Simulation summary

When GaAl(BO$_{3}$)$_{2}$ (space group R$\bar{3}$) is calculated with r2SCAN (remark: without LO-TO splitting), the top optical phonon is 1260 cm⁻¹.
When the Zr-W-Pt compound Zr$_{6}$WPt (space group I4/mmm) is calculated with PET-MAD-S 1.6 (machine-learned potential) (remark: without LO-TO splitting), the top optical phonon is 192 cm⁻¹.
When ordered Si$_{0.5}$Ge$_{0.5}$ (space group Amm2) (strained +3% in shear between [100] and [001]) is calculated with HSE06 (remark: without LO-TO splitting), the top optical phonon is 490 cm⁻¹. When Si0.5Ge0.5 (diamond-type random alloy, Fd-3m) is measured, the highest zone-centre phonon is 490 cm⁻¹ (film, 300 K, Raman scattering).
We ran r2SCAN on the Ta-Cr-Mn-V compound Ta$_{2}$CrMn$_{2}$V (space group C2/m) (remark: doubtful; without LO-TO splitting) and found that its top optical phonon is 391 cm⁻¹.
When Ga$_{4}$AlBN$_{6}$ (space group R3) is calculated with r2SCAN (remark: without LO-TO splitting), the top optical phonon is 803 cm⁻¹.
We ran PBEsol on the La-Au-Pb compound La$_{3}$Au$_{2}$Pb$_{4}$ (space group C2/m) (remark: without LO-TO splitting) and found that its top optical phonon is 135 cm⁻¹.
When the Co-Pd compound Co$_{3}$Pd (space group Pmmn) is calculated with SevenNet-l3i5 (machine-learned potential) (remark: without LO-TO splitting), the top optical phonon is 256 cm⁻¹.
We ran r2SCAN on RbLi₇Si₂O₈ (space group C2/m) (remark: has imaginary modes; without LO-TO splitting) and found that its top optical phonon is 944 cm⁻¹.
We ran r2SCAN+rVV10 on 2H-molybdenum(IV) selenide (remark: without LO-TO splitting) and found that its top optical phonon is 355 cm⁻¹. In experiments on MoSe2 (bilayer, P63/mmc), the highest zone-centre phonon is 354 cm⁻¹ (few layers, 2 layers, 4 K, near-resonant Raman).
When the Pt-Al-Pb compound PtAl$_{4}$Pb (space group P4/mmm) is calculated with PET-OMat-S (machine-learned potential) (remark: doubtful: it relaxed to a cell whose proportions differ from the given one's by over 8%; without LO-TO splitting), the top optical phonon is 294 cm⁻¹.
We ran AM05 on Ba$_{2}$CN$_{2}$H$_{2}$ (space group P$\bar{3}$m1) (remark: without LO-TO splitting) and found that its top optical phonon is 2074 cm⁻¹.
When Ba$_{5}$V$_{3}$O$_{12}$F apatite is calculated with r2SCAN (remark: without LO-TO splitting), the top optical phonon is 885 cm⁻¹.